Rb2(O2)F6 [P1, no. 1] was studied in r2SCAN, where its r2SCAN gap without the coupling equals 1.87 eV. Within r2SCAN, TlInAl2Cl8 [R-3] is found to have a r2SCAN gap without the coupling of 4.51 eV. Ag2Mg3Cl8 [C2/m, no. 12] was studied in r2SCAN, where its r2SCAN gap without the coupling equals 3.69 eV. TlCaScCl6 [P-31c, no. 163] was studied in r2SCAN, where its r2SCAN gap without the coupling equals 3.54 eV. LiAcOsH6 [P-6m2] was studied in r2SCAN, where its r2SCAN gap without the coupling equals 0.23 eV. Within r2SCAN, CsGeI2Br [Cm, no. 8] is found to have a r2SCAN gap without the coupling of 0.85 eV. Within r2SCAN, CsAlF4·2H2O [C2/c, no. 15] is found to have a r2SCAN gap without the coupling of 7.33 eV. Within r2SCAN, CsAg2IBr2 [P2_1/m, no. 11] is found to have a r2SCAN gap without the coupling of 2.48 eV. Within r2SCAN, BPS4 [P222, no. 16] is found to have a r2SCAN gap without the coupling of 2.59 eV. Measurements on BPS4 (alloy, Ibam) find a band gap of 3.3 eV (UV-vis-NIR spectroscopy). K2NaGaBr4 [P2/m] was studied in r2SCAN, where its r2SCAN gap without the coupling equals 3.60 eV. KBBr3 [P2_1/c, no. 14] was studied in r2SCAN, where its r2SCAN gap without the coupling equals 4.83 eV. Within r2SCAN, Na3Mg2SbS6 [C2/m, no. 12] is found to have a r2SCAN gap without the coupling of 1.44 eV. Li2CaCeCl8 [P-1, no. 2] was studied in r2SCAN, where its r2SCAN gap without the coupling equals 1.41 eV. BiAsSe3 [P21/m] was studied in r2SCAN, where its r2SCAN gap without the coupling equals 0.60 eV. KNa2SbSe4 [I-42m, no. 121] was studied in r2SCAN, where its r2SCAN gap without the coupling equals 1.79 eV. Within r2SCAN, Ba3GaS4Br [Pnma, no. 62] is found to have a r2SCAN gap without the coupling of 3.53 eV. Within r2SCAN, GeTeSe [P1, no. 1] is found to have a r2SCAN gap without the coupling of 0.36 eV. MgH10As4O16 [P-1, no. 2] was studied in r2SCAN, where its r2SCAN gap without the coupling equals 4.71 eV. Within r2SCAN, RbNaMo3O10 [Pnma, no. 62] is found to have a r2SCAN gap without the coupling of 3.20 eV. Within r2SCAN, Pb4RhSb3O13 [R3m, no. 160] is found to have a r2SCAN gap without the coupling of 0.39 eV. Within r2SCAN, LiAlAs2O7 [C2, no. 5] is found to have a r2SCAN gap without the coupling of 4.32 eV. K2Cd(SeCN)4·2H2O [C2/c] was studied in r2SCAN, where its r2SCAN gap without the coupling equals 3.37 eV. Within r2SCAN, ordered Ga0.25Al0.75N [Pmn2_1, no. 31] is found to have a r2SCAN gap without the coupling of 4.18 eV. As measured, Ga0.25Al0.75N (alloy, P63mc) has a band gap of 5.2 eV (film, doped, 295 K, photoluminescence). Within r2SCAN, CaPbZn2F8 [I-4] is found to have a r2SCAN gap without the coupling of 5.42 eV.